Within MACE-MPA-0 (machine-learned potential), Cu2Ti (P6/mmm) is found to have a formation energy from the elements of -0.11 eV per atom.
Within r2SCAN meta-GGA, Cs3FH2 (Immm) (+0.75% biaxial strain in the (001) plane) is found to have a calculated bandgap energy of 3.16 eV.
Within r2SCAN meta-GGA, Ca2MgS3 (P-3m1) (at 600 K) is found to have a frequency at which the normalised accumulated lattice thermal conductivity for 100 nm crystallites reaches 50% of 130 cm^-1 and a frequency at which the normalised accumulated lattice thermal conductivity for 100 nm crystallites reaches 90% of 246 cm^-1.
BiCa2SbZn (Cmc21) was studied in r2SCAN and r2SCAN+rVV10, where its electronic dielectric constant equals 12.9, its phonon contribution to the static permittivity equals 8.93, its refractive index (RI) equals 3.59, its Δn equals 0.052, its R (below Eg) equals 0.318 and its electronic part of the polarisability (αel) equals 27.0 Å³ per formula unit.
Within r2SCAN+U+rVV10, TiGeO3 (R-3) is found to have a stiffness matrix element C15 of -3.7 GPa.
MgInAlO4 (R3m) (+1% uniaxial strain along [0001]) was studied in r2SCAN meta-GGA, where its softest optical mode frequency at q = 0 (negative if unstable) equals 123.8 cm^-1, its average κL at 300 K equals 26.71 W/(m·K), its lattice contribution to the thermal conductivity normal to the c axis at 300 K equals 30.52 W/(m·K), its κph ∥ c at 300 K equals 19.09 W/(m·K) and its κl,avg (300 K, no isotope scattering) equals 26.90 W/(m·K).
AlInY2 (Amm2) (on the lattice of Y2InSn) was studied in GGA-PBEsol, where its near-Fermi-level density of states (DOS, window half-width ≈ 0.2 eV) equals 0.942 states/eV per atom, its direction-averaged Drude plasma frequency equals 3.106 eV and its product of resistivity and electron mean free path, averaged over directions equals 17.22 10⁻¹⁶ Ω m².
Within r2SCAN with HSE06 band edges, an AlZn gate on a-HfO2 (remark: a learned potential made the glass; doubtful) is found to have an EF − Ev at the interface of 4.41 eV.
Within r2SCAN meta-GGA, InLiMo2O8 (C2/c) is found to have a hole Fröhlich coupling constant of 3.95, a hole polaron stabilization energy of 273 meV and an average ħω_LO of 66 meV.
Co3Ga4Mn (P4/mmm) was studied in GGA-PBEsol, where its spin-resolved e-ph coupling parameter λ (minority spin) equals 0.16 and its λtr (minority spin) equals 0.17.
Bi (01-12) on Sc2O3 (110) was studied in r2SCAN+rVV10 (remark: this method failed a lab check: work of separation), where its interfacial work of separation equals 0.511 J m-2.
Au2O5Pt2Zr (P21/m) was studied in r2SCAN meta-GGA, where its ρ equals 11.82 g/cc, its E_coh equals 5.15 eV per atom and its DOS at the Fermi level equals 0.09 per eV per atom.
Within r2SCAN+rVV10, PtSSe (R-3m) is found to have a dNN(Pt–S) of 2.42 Å and a dNN(Pt–Se) of 2.48 Å.
Within HSE06 hybrid DFT, a (100) slab of CuMg6Zn (I4/mmm) (4.4 Å film) is found to have a near-Fermi-level density of states (DOS, window half-width ≈ 0.2 eV) of 0.429 states/eV per atom.
Within r2SCAN + SOC, hole carriers in scheelite-type O4ScV (I41/a) is found to have a Seebeck coefficient S at T = 600 K and doping concentration 1e+18 cm⁻³ of 811 μV K⁻¹, a Seebeck coefficient S at T = 600 K and doping concentration 1e+19 cm⁻³ of 612 μV K⁻¹, a Seebeck coefficient S at T = 600 K and doping concentration 1e+20 cm⁻³ of 414 μV K⁻¹ and a Seebeck coefficient S at T = 600 K and doping concentration 1e+21 cm⁻³ of 220 μV K⁻¹.
Within r2SCAN+rVV10, BaNa4Se6Si2 (C2) is found to have a stiffness matrix element C46 of 5.2 GPa.
an In (101)/BaO-terminated BaZrO3 (001) stack was studied in r2SCAN+rVV10 with HSE06 band edges, where its Ec − EF at the interface equals 1.11 eV.
tetragonal Si3V5 (at 600 K) was studied in r2SCAN meta-GGA (remark: metallic, and in good metals electrons carry most of the heat; the lattice part leaves out scattering by electrons, so may be too high), where its κ_lat equals 7.9 W/(m·K), its κL (isotopically pure) equals 8.0 W/(m·K), its κL at 100 nm grain size equals 6.2 W/(m·K), its lattice thermal diffusivity equals 2.6 mm²/s, its volumetric heat capacity at constant volume equals 3.09 MJ/(m³ K) and its heat-capacity-weighted anharmonic linewidth (% of frequency) equals 1.2.
BTaTe (R-3m) was studied in DFT-LDA, where its near-Fermi-level density of states (DOS, window half-width ≈ 0.2 eV) equals 0.149 states/eV per atom.
Within r2SCAN meta-GGA, a (101) slab of BeCd4Mg11Te16 (I-42m) is found to have a surface formation energy of 0.35 J m-2.
Within r2SCAN meta-GGA, In2Pd3PtY2 (P3m1) is found to have a L* of 73, a CIE a* of 6, a b* of 6 and a C*ab of 9.
Within HSEsol, AuBaSn (P63/mmc) (+0.75% biaxial strain in the (11-20) plane) is found to have a softest optical mode frequency at q = 0 (negative if unstable) of 33.60 cm^-1.
Within r2SCAN meta-GGA, N3O2RbZr4 (P63/mmc) is found to have a volume of 13.3 Å3/atom.
Within r2SCAN+U, Cd2Mn2O7 (P-1) is found to have a Néel temperature of 22 K, a mean-field transition temperature TMF of 50 K, an asymptotic Curie temperature of 24 K, a spin wave (SW) bandwidth WSW of 22 meV, a spin-wave velocity vsw (maximum) of 2.3 km/s and a minimum magnon velocity v_min of 0.63 km/s.
MnSbSn (Fmmm) was studied in r2SCAN meta-GGA, where its imaginary part of the interband dielectric function at 3 eV equals 19 and its imaginary part of the interband dielectric function at 5 eV equals 7.4.
Within r2SCAN+rVV10, CaLa2Bi2 (I4/mmm) is found to have a ρ of 7.06 g/cc, a formation energy with respect to competing phases of 39 meV/atom, an E_coh of 4.20 eV per atom and a DOS at the Fermi level of 0.53 per eV per atom.
Al2Ba2OP2 (I4/mmm) was studied in GGA-PBEsol, where its formation energy from the elements equals -1.20 eV per atom.
Within r2SCAN+U, Yb2CuOsO6 (C2/m) is found to have a resistivity–mean free path product along the worst axis of 118 ×10⁻¹⁶ Ω m².
Within r2SCAN+rVV10, FeRh (100) on Au (100), coincidence cell 3 is found to have an interfacial work of separation of 3.97 J m-2, a shortest film–substrate distance of 2.72 Å and a contact potential difference of -1.47 eV.
Within rev-vdW-DF2, Hf2S4SnTe2 (P3m1) (-2.4% biaxial strain in the (0001) plane) is found to have a volume of 24.6 Å3/atom.
Within r2SCAN meta-GGA, Ti (P6/mmm) is found to have a phonon contribution to the Helmholtz free energy (T = 50 K) of 36 meV/atom, a phonon contribution to the Helmholtz free energy (T = 100 K) of 33 meV/atom, a phonon contribution to the Helmholtz free energy (T = 200 K) of 19 meV/atom, a phonon contribution to the Helmholtz free energy (T = 298 K) of -6 meV/atom, a phonon contribution to the Helmholtz free energy (T = 600 K) of -125 meV/atom and a phonon contribution to the Helmholtz free energy (T = 1000 K) of -343 meV/atom.
When BaBiO3 (C2/m) is measured, the highest zone-centre phonon is 570 cm⁻¹ (monoclinic distorted perovskite, Raman scattering). Within r2SCAN meta-GGA, monoclinic BaBiO3 (C2/m) (remark: has imaginary modes; without LO-TO splitting) is found to have a top zone-centre optical mode of 517 cm^-1.